Calculated properties

Formula  Symmetry  Case  Method  Remark  Result  experimental value
Ru3CoNiAl5  P4mm  at 12 GPa  r2SCAN+rVV10  -  volume 11.9 A^3/atom  -
GaZn3Zr3  Imm2  -  r2SCAN meta-GGA  -  elastic tensor component C11 158 GPa; elastic tensor component C12 83.0 GPa; elastic tensor component C13 78.3 GPa; elastic tensor component C22 215 GPa; elastic tensor component C23 58.7 GPa; elastic tensor component C33 216 GPa  -
PbMnO3  R-3  -  r2SCAN meta-GGA  -  volume 15.8 A^3/atom  -
C26H40P2  P-1  -  r2SCAN+rVV10  -  B/G ratio 2.17; speed of sound (longitudinal) 3.84 km/s; transverse sound velocity 2.05 km/s; average sound speed v_avg 2.29 km/s; Debye temperature 334 K; theoretical minimum κ_L 1.1 W/mK  -
Heusler SnMnRh2  Fm-3m  -  r2SCAN meta-GGA  -  volume 15.3 A^3/atom  volume = 15.20 Å³/atom (diffraction)
Ga4Ba3O9  P-1  (0 1 0) surface, terminated by O over 2 Ga, from the bulk band edges  HSE06 hybrid DFT  -  surface IP 6.79 eV  -
Cs3Mo2O7Br  P63/mmc  -  r2SCAN shifted to the HSE06 gap  -  n_∞ 1.82; clamped-ion dielectric permittivity ε(∞) 3.33; refractive index at 589 nm 1.86; zero-frequency electronic birefringence Δn(0) 0.068; optical anisotropy Δn (589 nm) 0.073; Abbe's number 31  -
Pd3AgAu4  I4/mmm  -  r2SCAN meta-GGA  -  ħω_p (intraband, unscreened) 5.42 eV; minimum unscreened ħω_p over polarizations 4.79 eV; plasmonic FOM (−Re ε/Im ε) at 633 nm 0.54; absorptance averaged over the solar spectrum in the opaque limit 34 %; fraction of daylight transmitted by a 10-nm-thick film 31 %; spectral width of the hyperbolic regime 0.00 eV  -
TiSrN2  P4/nmm  Cr_{Ti}  r2SCAN with HSE06 band edges  further charges may be stable  (+1/+2) defect level below the bottom of the conduction band 1.64 eV; (0/+1) defect level above the top of the valence band 1.67 eV  -
CdHgGe2O6  C2/c  -  r2SCAN + SOC  -  energy separation of the spin-split valence bands 0.00 meV; valence-band spin-splitting coefficient α 0.00 eV Å; spin splitting of the conduction band 0.00 meV; conduction-band spin-splitting coefficient α 0.00 eV Å  -
Ta3VB4  Pmm2  -  MACE-MPA-0 (machine-learned potential)  -  incompressibility 319 GPa  -
RbZn2NpCl8  R-3  -  r2SCAN+rVV10  -  formation energy relative to the convex hull 55 meV atom⁻¹; atomisation energy per atom 3.54 eV atom⁻¹; ρ 3.77 g/cm³; formation energy per atom including spin-orbit coupling -1.884 eV atom⁻¹  -
AlPt2Ti  Fm-3m  -  DFT-LDA  -  average DOS within approximately ±0.2 eV of the Fermi level 0.851 states/eV per atom; average band velocity magnitude at E_F 3.868 10⁵ m/s  -
Ga8As7N  F-43m  one arsenic and one gallium atom with their lattice sites swapped, charge: 0  r2SCAN meta-GGA  -  site-exchange energy for two neighboring atoms 2.10 eV  -
GaInCu2Te2Se2  C2  V_{Ga}, growth conditions giving the lowest defect formation energy  r2SCAN+rVV10 with HSE06 band edges  further charges may be stable  E_f(q = -2, E_F = E_VBM) 2.32 eV; E_f(q = -3, E_F = E_VBM) 3.00 eV  -
sulvanite-type NbCu3Te4  -  Cu_{Nb}, growth conditions giving the lowest defect formation energy  r2SCAN+rVV10 with HSE06 band edges  -  E_f(q = -3, E_F = E_VBM) 4.66 eV; E_f(q = -4, E_F = E_VBM) 6.56 eV  -
RhTa  P21/m  Zr_{Ta}, sublattice concentration 1/16  r2SCAN meta-GGA  -  lattice parameter along the a axis 2.845 Å; unit-cell parameter b 4.587 Å; c lattice constant 4.919 Å; mean distance between the dopant and its 12 nearest neighbours 2.897 Å; volume change per atom 0.750 %  -
AlSnO2(BO3)  Cmc21  -  r2SCAN meta-GGA  -  E_f -2.35 eV atom⁻¹  -
MoVO5  P1  -  HSE06 hybrid DFT  -  maximum absolute local magnetic moment on V (atomic-sphere integration) 0.68 Bohr magnetons; maximum absolute local magnetic moment on Mo (atomic-sphere integration) 0.35 Bohr magnetons; maximum absolute local magnetic moment on O (atomic-sphere integration) 0.10 Bohr magnetons  MoVO5 (P4/n): ordered moment = 0.41 μB (for V, 2 K, neutron powder diffraction)
TiHf7Ba16O32  P4/mmm  -  PBE0  -  volume 16.5 A^3/atom  -
AlB2-type HfB2  -  +2.25% (10-10) biaxial strain  PET-MAD-S 1.6 (machine-learned potential)  -  energy relative to the unstrained structure 14.34 meV atom⁻¹; avg. in-plane stress (+ = tension) 9.904 GPa  -
MgC2  P42/mnm  -  HSE06+BSE  -  binding energy of the first direct exciton 0.464 eV; RI at 589 nm (incl. excitons) 2.106  -
CuIrSr2N2  Pmmm  -  MACE-MPA-0 (machine-learned potential)  -  E_f -0.46 eV atom⁻¹  -
SnMg2SiN4  I-42m  -4.5% axial strain in the [100] direction  DFT (PBEsol)  -  lowest Γ-point phonon frequency excluding acoustic modes (imaginary reported as negative) 192.5 cm⁻¹; average high-frequency dielectric constant 5.418; orientationally averaged refractive index in the long-wavelength limit 2.328  -
GaRh2Mg  Fm-3m  -  PBEsol+DMFT  -  largest screened d-shell local moment in the paramagnetic phase 0.023 Bohr magnetons; max. d-shell μ_inst 1.096 Bohr magnetons; quasiparticle mass renormalisation 1.110  -
Bi2MgBa2  Cmc21  (0 1 0) surface, terminated by Ba over Bi, from the bulk band edges  HSE06 hybrid DFT  -  surface electron affinity 2.12 eV  -
RuTlCs2F6  Fm-3m  -  r2SCAN + SOC  -  spin magnetization 0.06 T  -
27R-SiC  R3m  -  r2SCAN meta-GGA  -  B/G ratio 1.12; speed of sound (longitudinal) 12.4 km/s; transverse sound velocity 7.93 km/s; average sound speed v_avg 8.71 km/s; Debye temperature 1191 K; theoretical minimum κ_L 3.3 W/mK  SiC (3C, F-43m): Debye temperature = 1200 K (quoted as acoustic-phonon Debye temperature, approximate); SiC (phase not stated): longitudinal speed of sound = 12.18 km/s (ceramic, SiC-B grade, density 3.23 g/cm3), transverse speed of sound = 7.8 km/s (ceramic, armour-grade tile, density 3.154 g/cm3, ultrasonic)
amorphous Sn79Zn21 oxide  -  -  r2SCAN+rVV10  a learned potential made the glass; this method failed its lab check; its conductivities tend to be low  Allen-Feldman thermal conductivity at 300 K 0.794 W/mK; thermal diffusivity (300 K) 0.321 mm²/s  -
MgGeP2  I-42d  +0.8% axial strain in the [001] direction  r2SCAN meta-GGA  -  low-frequency dielectric constant 10.6  -
TlSbTe2(10-14)/MgF2(100) interface  -  -  r2SCAN+rVV10  -  work of separation W_sep 0.35 J/m2; shortest interatomic distance across the interface 2.76 Å; interfacial dipole energy -0.55 eV  -
CoIrMnGe  F-43m  -  TPSS  -  E_f -0.31 eV atom⁻¹  -